compound, space group, case, functional, remark, result, experiment
tetragonal ScFe₄Al₈, "I4/mmm, #139", "double counting: fixed, kelvin: 600", "PBEsol+DMFT at 600 K with a fixed double counting, paramagnetic", -, "paramagnet's gap by DMFT 0.0 eV; mass enhancement by DMFT 2.6; electronic heat capacity coefficient γ by DMFT, per formula unit 136.4 mJ/(mol K²); paramagnet's largest lasting local moment along one axis by DMFT 1.0 μB; largest instantaneous local moment along one axis by DMFT 1.90 μB", -
hexagonal KNi₃Bi₅, "P6/mmm, #191", -, DFT-r2SCAN, -, net magnetic moment 0.00 μB/atom, -
AlB2-type lutetium diboride, -, -, DFT-PBE, -, "density of states within about 0.2 eV of the Fermi level 0.289 states/eV per atom; mean Fermi velocity 6.827 10⁵ m/s; Drude plasma energy (mean over directions) 5.748 eV; Drude plasma energy (in the basal plane) 5.824 eV; Drude plasma energy (along c) 5.593 eV; resistivity times mean free path, ρλ (mean over directions) 10.54 10⁻¹⁶ Ω m²", -
monoclinic Li₂AlCrO₄, "P2/m, #10", -, r²SCAN+U, -, density 3.88 g/cm³, -
tetragonal SrAg₂Sn₂, "I4/mmm, #139", -, rev-vdW-DF2, -, formation energy -0.30 eV/atom, -
trigonal LiLuS₂, "P3̄m1, #164", -, r²SCAN+rVV10, -, density 5.28 g/cm³; energy above competing phases 47 meV/atom; cohesive energy 5.15 eV/atom, -
wurtzite zinc sulfide, "P6₃mc, #186", +1% uniaxial strain parallel to [0001], DFT-PBEsol, -, lowest optical phonon at the zone centre (negative if imaginary) 69.50 cm⁻¹, -
trigonal AgCuGa, "P3m1, #156", -, DFT-PBEsol, -, elastic Debye temperature 240.8 K, -
rhombohedral TlBiF₆, "R3̄, #148", -, r²SCAN+rVV10, -, density 6.96 g/cm³; energy above competing phases 253 meV/atom; cohesive energy 3.40 eV/atom, -
Ag2HgSnSe4, I-4, -, r²SCAN+rVV10, -, density 6.37 g/cm³; cohesive energy 2.94 eV/atom; states at Fermi level 0.002 per eV per atom, "Ag2HgSnSe4 (orthorhombic, Pmn21): density = 6.523 g/cm³ (calculated from X-ray cell)"
KNaBiAs, P21/c, -, DFT-HSE06, -, calculated least direct gap 0.16 eV, -
monoclinic OsN₂F₃, "C2/c, #15", -, DFT-r2SCAN, -, volume 14.1 Å³/atom, -
rhombohedral ordered In₀.₂₅Sc₀.₂₅Al₀.₅N, "R3̄m, #166", -, PET-OMAD-S (machine-learned potential), without LO-TO splitting, highest zone-center phonon frequency 713 cm-1, -
beta-sodium azide, -, -, PET-OMat-S (machine-learned potential), -, lowest optical phonon at the zone centre (negative if imaginary) 122.1 cm⁻¹, -
monoclinic ordered Sn₀.₅Ge₀.₅Te, "Cm, #8", -, DFT-HSE06, -, calculated band gap 0.68 eV, -
W2MoTe2Se4, Amm2, -, r²SCAN+D4, -, formation energy -0.46 eV/atom, -
trigonal BeZnS₂, "P3m1, #156", +3% uniaxial strain parallel to [0001], LDA (VWN), -, hole mass (harmonic mean over directions) 0.517 m_e, -
rhombohedral MnV₃O₄, "R3̄m, #166", -, r²SCAN+U, -, density 5.50 g/cm³, -
trigonal AgCuAl, "P3m1, #156", -, EAM (force field), -, bulk modulus 120 GPa, -
CaGe2, P-3m1, "(11-20) surface, 10.1 Å film", DFT-PBE, -, mean distance to the nearest neighbour 2.730 Å; distance between the film's outermost nuclei 8.624 Å; shortest distance between two atoms 2.511 Å, -
rhombohedral K₄ZnAs₂, "R3̄m, #166", biaxially strained by +2% in the (0001) plane, PET-MAD-S 1.6 (machine-learned potential), -, volume 37.4 Å³/atom, "unstrained K4ZnAs2 (R-3m): volume = 36.67 Å³/atom (293 K, diffraction)"
rhombohedral Mg₂InSbO₆, "R3, #146", -, "r²SCAN, with polar phonons by Feynman's polaron", -, mass of the electrons' large polaron 0.429 mₑ, -
orthorhombic Na₂HgSnSe₄, "Pmn2₁, #31", -, DFT-r2SCAN, -, volume 31.1 Å³/atom, -
cubic CaIn₂Se₄, "Fd3̄m, #227", -, DFT-HSE06, -, calculated least direct gap 1.84 eV, -
Ge3Si, P-4m2, -, DFT-PBE, -, volume 23.0 Å³/atom, -
doubly ordered perovskite NaYNiWO₆, -, -, r²SCAN+U, -, formation energy -2.53 eV/atom, -
RuIrGeSi, P4mm, -, DFT-PBEsol, -, density of states within about 0.2 eV of the Fermi level 0.485 states/eV per atom; mean Fermi velocity 4.901 10⁵ m/s; shear modulus (Hill average) 62.73 GPa; Young's modulus (Hill average) 173.2 GPa; elastic constant C11 411.2 GPa; elastic constant C12 129.5 GPa, -
orthorhombic CuTaS₃, "Pnma, #62", -, DFT-r2SCAN, -, calculated band gap 0.46 eV, band gap = 1.24 eV (photoluminescence)
tetragonal zirconium dihydride, -, -, DFT-r2SCAN, -, phonon-limited resistivity at 300 K 14.7 μΩ cm, -
cubic Cs₂LiBiF₆, "Fm3̄m, #225", "gap: HSE06, wavelength: 589, thickness: 500", "r²SCAN with independent particles and HSE06's gap, where absorption reaches 1 per μm", "by direct transitions alone, 0.57 eV above the indirect gap", photon energy at which absorption reaches 1 per μm 6.84 eV, -
palladium, -, biaxially strained by +1.5% in the (001) plane, DFT-r2SCAN, -, phonon-limited resistivity at 300 K 9.9 μΩ cm, "unstrained Pd (Fm-3m): resistivity = 10.73 μΩ cm (polycrystal, 298 K)"
InAlPAs, P3m1, -, DFT-PBEsol, -, lowest optical phonon at the zone centre (negative if imaginary) 57.70 cm⁻¹; mean lattice thermal conductivity at 300 K 30.43 W/(m K); lattice thermal conductivity across the c axis at 300 K 32.13 W/(m K); lattice thermal conductivity along the c axis at 300 K 27.01 W/(m K); mean lattice thermal conductivity at 300 K with a single isotope of each element 30.50 W/(m K), -